Crystal & Space group & System & Theory & Remark & Result & expt. \\
\hline
HfTiAs & P-62m & - & TASK & - & mean density of states in a window of roughly ±0.2 eV centred on E$_F$ 0.910 states/eV per atom & - \\
Mn$_3$Cr(PO$_4$)$_6$ & R3 & - & r2SCAN meta-GGA & - & total magnetic moment per atom 0.09 μB/atom & - \\
MnSi4 & I4/mmm & - & DFT (PBEsol) & - & mean density of states in a window of roughly ±0.4 eV centred on E$_F$ 0.508 states/eV per atom; spin polarization around the Fermi energy -10.64 %; Γ-point frequency of the computational cell's topmost phonon branch 447.1 cm^-1; maximum local spin moment 0.338 Bohr magnetons & - \\
Ba$_2$CaWO$_6$ (110) [I4/m] grown on PbTiO$_3$ (210) [P4mm] & - & - & r²SCAN+rVV10 with HSE06 band edges & - & valence band offset ΔE$_v$ (positive if lower in PbTiO$_3$) -1.21 eV; conduction band offset ΔE$_c$ (positive if lower in PbTiO$_3$) 0.18 eV & - \\
C$_6$H$_{38}$B$_2$MgN$_{18}$ & R$\bar{3}$ & - & HSE06 hybrid DFT & - & computed minimum direct band gap 6.44 eV; computed SOC-corrected band gap 6.31 eV & - \\
rhombohedral perovskite LaAlO$_3$ & - & Sr-Sr pair (Sr$_{La}$–Sr$_{La}$) & HSE06 hybrid DFT & - & E$_{bind}$ (positive if bound) for (Sr$_{La}$-Sr$_{La}$)$^{0}$ from Sr$_{La}^{0}$ + Sr$_{La}^{0}$ 0.29 eV & - \\
Ni$_3$TeO$_6$ & R3 & - & LAK & - & computed minimum direct band gap 2.12 eV & optical gap = 2.6 eV (roughly, the onset of strong interband transitions, at 4.2 and 300 K, from optical transmittance, on a single crystal) \\
YTaCo & P4/nmm & - & r2SCAN meta-GGA & - & d$_{NN}$(Ta–Co) 2.46 Å; d$_{NN}$(Y–Co) 2.78 Å & - \\
La2RuRh3Si4 & P-4m2 & - & r2SCAN meta-GGA & - & rigidity modulus 87.9 GPa; E 216 GPa; Poisson's ratio 0.23; theoretical density 7.51 g/cm^3; bulk modulus 129 GPa; A^U 0.50 & - \\
MgMn$_2$WO$_6$ & P2$_1$/c & temp. 300 K & r²SCAN+U & - & percentage ratio of third-order to harmonic forces under classical thermal sampling 16; percentage share of four-phonon interactions in the scattering of heat-conducting phonons 21; percentage of lattice thermal conductivity from wave-like tunnelling 26 & - \\
Ca$_2$Al$_2$Se$_5$ & P$\bar{3}$m1 & - & r²SCAN+rVV10 & - & formation energy per atom -1.52 eV per atom & - \\
face-centered cubic Ir & - & - & rVV10 & - & unit cell dimension a 3.914 Å & a = 3.839 Å (fcc, 293 K) \\
Ba$_4$Ca$_3$MgGe$_4$ & Pm & - & r2SCAN meta-GGA & - & V/N 32.1 Å³ per atom & - \\
CaPtGeSi$_2$ & I4mm & (100) slab, 10.7 Å thick film & HSE06 hybrid DFT & - & mean density of states in a window of roughly ±0.2 eV centred on E$_F$ 0.277 states/eV per atom & - \\
AcBrClF & R3m & - & r²SCAN+rVV10 & - & Ac-projected ⟨ω$_{ph}$⟩ 93 cm^-1; Br-projected ⟨ω$_{ph}$⟩ 100 cm^-1; Cl-projected ⟨ω$_{ph}$⟩ 163 cm^-1; F-projected ⟨ω$_{ph}$⟩ 267 cm^-1 & - \\
CaScGa$_2$Al$_2$ & P$\bar{3}$m1 & - & r2SCAN meta-GGA & - & ε″ (interband, 0.5 eV) 70; ε″ (interband, 0.75 eV) 42; ε″ (interband, 1 eV) 36; ε″ (interband, 1.25 eV) 23; ε″ (interband, 1.5 eV) 18; ε″ (interband, 2 eV) 19 & - \\
Y$_3$NiPt$_2$In$_3$ & P$\bar{6}$2m & - & r2SCAN meta-GGA & - & ⟨q$_{Bader}$⟩(Y) 1.72 e; ⟨q$_{Bader}$⟩(Ni) -0.87 e; ⟨q$_{Bader}$⟩(Pt) -1.89 e; ⟨q$_{Bader}$⟩(In) -0.17 e & - \\
SrCaNBr & P$\bar{3}$m1 & - & HSE06 hybrid DFT & - & computed band gap 3.16 eV & - \\
Er$_2$HfS$_5$ & Pnma & (011) slab & r²SCAN+rVV10 & - & surface energy σ 0.88 J m-2 & - \\
CdZn$_3$S$_4$ & P$\bar{4}$m2 & - & AK13 & - & average high-frequency dielectric constant 4.768; zero-frequency electronic refractive index (directional average) 2.184; birefringence (n$_e$ − n$_o$) 0.015 & - \\
YIn(BO$_3$)$_2$ & R$\bar{3}$ & - & r2SCAN meta-GGA & - & rate of change of the band gap with pressure 57.0 meV/GPa; computed dE_g/d ln V -8.79 eV; computed hydrostatic deformation potential of the lowest direct gap (dE/d ln V) -9.09 eV; bulk modulus 154 GPa & - \\
Ba$_2$Pt$_4$Sn$_3$Bi & P$\bar{4}$m2 & - & PET-OMat-S (machine-learned potential) & without LO-TO splitting & highest phonon wavenumber at q = 0 (without LO–TO splitting) 156 cm^-1 & - \\
Cu$_2$CdF$_8$ & I422 & - & r²SCAN shifted to the HSE06 gap & - & real part of the refractive index at 589 nm with the electric field perpendicular to c 1.71; n (E ∥ c, λ = 589 nm) 1.87 & - \\
Rh2ZnGa & Fm-3m & (210) surface & r2SCAN meta-GGA & - & surface energy σ 2.16 J m-2 & - \\